PtAuAl2 in P4mm / r²SCAN / elastic constant C<sub>11</sub> 175 GPa / elastic constant C<sub>12</sub> 141 GPa / elastic constant C<sub>13</sub> 104 GPa / elastic constant C<sub>33</sub> 296 GPa / elastic constant C<sub>44</sub> 83.0 GPa / elastic constant C<sub>66</sub> 87.0 GPa
KNO2 in P21/c / r²SCAN / elastic constant C<sub>46</sub> -0.6 GPa
rock-salt BaO in Fm-3m, #225 / r²SCAN+rVV10 / elastic constant C<sub>11</sub> 141 GPa / elastic constant C<sub>12</sub> 48.3 GPa / elastic constant C<sub>44</sub> 33.5 GPa [experiment: C11 = 122 GPa (cubic, single crystal, 298 K), C12 = 50 GPa (experimental value quoted from Madelung's handbook), C44 = 33.7 GPa (experimental value quoted from Madelung's handbook)]
Sr<sub>3</sub>Sn<sub>2</sub>S<sub>7</sub> in Pbam, #55 / r²SCAN / elastic constant C<sub>11</sub> 86.1 GPa / elastic constant C<sub>12</sub> 27.3 GPa / elastic constant C<sub>13</sub> 26.3 GPa / elastic constant C<sub>22</sub> 76.1 GPa / elastic constant C<sub>23</sub> 26.9 GPa / elastic constant C<sub>33</sub> 93.3 GPa
Zr<sub>2</sub>Ti<sub>2</sub>Zn in C2/c, #15 / r²SCAN / elastic constant C<sub>46</sub> 5.2 GPa
ScAu8Zn2 in C2/m / r²SCAN / elastic constant C<sub>46</sub> 6.5 GPa
LaZn3Al in Cmme / r²SCAN / elastic constant C<sub>44</sub> 61.3 GPa / elastic constant C<sub>55</sub> 60.6 GPa / elastic constant C<sub>66</sub> 62.3 GPa
K<sub>2</sub>PbNi(NO<sub>2</sub>)<sub>6</sub> in Fm-3, #202 / r²SCAN+U / elastic constant C<sub>11</sub> 83.7 GPa / elastic constant C<sub>12</sub> 14.8 GPa / elastic constant C<sub>44</sub> 9.7 GPa
Sc<sub>6</sub>AlSb<sub>2</sub> in P-62m, #189 / r²SCAN / elastic constant C<sub>11</sub> 131 GPa / elastic constant C<sub>12</sub> 51.7 GPa / elastic constant C<sub>13</sub> 46.1 GPa / elastic constant C<sub>33</sub> 113 GPa / elastic constant C<sub>44</sub> 46.4 GPa
(VO)<sub>2</sub>F<sub>4</sub>·3H<sub>2</sub>O in C2/c, #15 / r²SCAN+U+rVV10 / elastic constant C<sub>44</sub> 26.6 GPa / elastic constant C<sub>55</sub> 21.2 GPa / elastic constant C<sub>66</sub> 21.7 GPa / elastic constant C<sub>15</sub> -0.1 GPa / elastic constant C<sub>25</sub> -0.1 GPa / elastic constant C<sub>35</sub> 6.5 GPa
NbPt3 in Pmmn / r²SCAN / elastic constant C<sub>44</sub> 109 GPa / elastic constant C<sub>55</sub> 80.8 GPa / elastic constant C<sub>66</sub> 44.0 GPa
YV2Ir2 in I4/mmm / r²SCAN / elastic constant C<sub>11</sub> 261 GPa / elastic constant C<sub>12</sub> 123 GPa / elastic constant C<sub>13</sub> 133 GPa / elastic constant C<sub>33</sub> 255 GPa / elastic constant C<sub>44</sub> 60.9 GPa / elastic constant C<sub>66</sub> 60.4 GPa
PbCuAsO4 in P-1 / r²SCAN / elastic constant C<sub>45</sub> -6.4 GPa / elastic constant C<sub>46</sub> -0.8 GPa / elastic constant C<sub>56</sub> 2.0 GPa
NaSeH in R3m, #160 / r²SCAN / elastic constant C<sub>11</sub> 29.3 GPa / elastic constant C<sub>12</sub> 21.1 GPa / elastic constant C<sub>13</sub> 10.6 GPa / elastic constant C<sub>33</sub> 36.9 GPa / elastic constant C<sub>44</sub> 12.9 GPa / elastic constant C<sub>14</sub> -2.4 GPa
Rh4IrPt5 in P-1 / r²SCAN / elastic constant C<sub>44</sub> 135 GPa / elastic constant C<sub>55</sub> 121 GPa / elastic constant C<sub>66</sub> 117 GPa / elastic constant C<sub>14</sub> 3.6 GPa / elastic constant C<sub>15</sub> 11.4 GPa / elastic constant C<sub>16</sub> -18.7 GPa
C2H7O2N3 in P-1 / r²SCAN+rVV10 / elastic constant C<sub>24</sub> -6.9 GPa / elastic constant C<sub>25</sub> 2.5 GPa / elastic constant C<sub>26</sub> 14.8 GPa / elastic constant C<sub>34</sub> -3.9 GPa / elastic constant C<sub>35</sub> 2.1 GPa / elastic constant C<sub>36</sub> -3.2 GPa